Al2 As1 In1 P2 (P3m1) by WC (remark: doubtful: it includes the strain energy of another functional's geometry) => formation enthalpy -0.41 eV/atom
Cs1 Ga1 Se2 (C2/c) by r2SCAN => effective electron mass m_n* in the direction of lowest mass 0.46 m₀, heaviest principal electron mass 7.66 m₀, m*_DOS,e 1.92 m₀, energy separation to the next conduction band at the CBM 0.90 eV, smallest vertical gap to the next band up among states near the conduction band edge 0.44 eV, absolute CBM offset between spin channels 0.00 eV
BaLu2ZnO5 (Immm), no spin by PBE => density ρ 8.48 g/cm3, E_coh per atom 5.78 eV/atom
Au2 S1 (Pn-3m) by PBEsol => ν_VRH 0.479, longitudinal sound velocity v_l (polycrystalline) 2.960 km/s, polycrystalline shear wave velocity 0.591 km/s, elastic-constant Debye temperature T_D 69.82 K
Co1 S2 Tl1 (R-3m) by HSE06 => calculated energy gap 0.00 eV
Cu1 K1 Pt1 (Cmcm) by r2SCAN => V/N 24.5 Å³/atom
Be1 Cd1 S1 Se1 (P3m1) by optB86b-vdW (remark: without LO-TO splitting) => highest optical phonon frequency at Γ 506 cm-1
Au1 K1 O2 (Cmcm) by PBE => density ρ 5.40 g/cm3, energy relative to competing phases -157 meV atom⁻¹, E_coh per atom 3.37 eV/atom [measured: Au1 K1 O2 (Pmmm): density = 7.06 g/cm³ (X-ray powder diffraction)]
rock-salt GeS (Fm-3m), at 5 GPa by PBEsol => cell parameter a 5.228 Å, density ρ 4.865 g/cm3, average distance from each atom to its closest neighbor 2.614 Å, d_min(Ge–first shell) 2.614 Å, largest Ge–ligand distance in the first coordination shell 2.614 Å, change in cell volume -5.957 % [measured: GeS (amorphous) at ambient pressure: density = 3.31 g/cm³]
Ca1 Cl4 Ge2 (P-3m1) by r2SCAN => formation enthalpy -1.53 eV/atom
SrGaSiH (P3m1), +3.6% biaxial strain in the (0001) plane by PBEsol => incompressibility 43 GPa
Nb1 Te4 W1 (Cm), isolated sheet, 2 layers thick by PBE+D3(BJ) => cleaving energy 0.69 J/m2
La1 Se2 Tl1 (Pmmn) by HSEsol => V/N 30.8 Å³/atom
Ge1 Mg1 Se3 (R-3) by PET-OMAD-S (machine-learned potential) => V/N 22.2 Å³/atom
ordered Sc0.5In0.5N (P2/m), oxygen atom occupying a nitrogen lattice site (O_N) (site 3 of 4), substitution level 1/12 by PBEsol => substitution energy E_sub -2.02 eV
Rh2 Te3 (R-3) by r2SCAN => net spin moment 0.00 μB per atom
CuInTe2 (I-42d), at 6 GPa by PBEsol => minimum optical phonon frequency ω_min at the Γ point (imaginary modes negative) 31.28 cm-1
K1 Li2 Mn1 S4 (I-42m) by PBE => largest local moment 1.66 Bohr magnetons, volume magnetization μ_0M 0.00 T, FM stabilisation energy against the most favourable competing order -8.4 meV per magnetic atom
NaLi2VO4 (Pc) by r2SCAN => V/N 11.8 Å³/atom
I1 Li1 Mg2 O6 (R3) by r2SCAN (remark: without LO-TO splitting) => highest optical phonon frequency at Γ 714 cm-1
cubic perovskite KTaO3 by r2SCAN => m*_DOS,e 1.78 m₀, effective electron mass m_n* in the direction of lowest mass 0.46 m₀, heaviest principal electron mass 0.46 m₀, energy separation to the next conduction band at the CBM 0.00 eV, hole density-of-states effective mass 7.62 m₀, hole effective mass in the lightest direction 2.02 m₀ [measured: electron mass = 0.8 m_e (perovskite, density-of-states, Seebeck coefficient)]
Nb3 Sb1 (Pm-3n), under 6 GPa pressure by PBEsol => V/N 17.4 Å³/atom [measured: Nb3 Sb1 (Pm-3n) at ambient pressure: volume = 18.24 Å³/atom (diffraction)]
α-CuGaO2, (0001) in-plane biaxial strain of +1.2% by PBEsol => strain perpendicular to the (0001) plane -0.517 %
Cu1 In1 O2 (Pna21) by HSE06 => calculated direct band gap 1.608 eV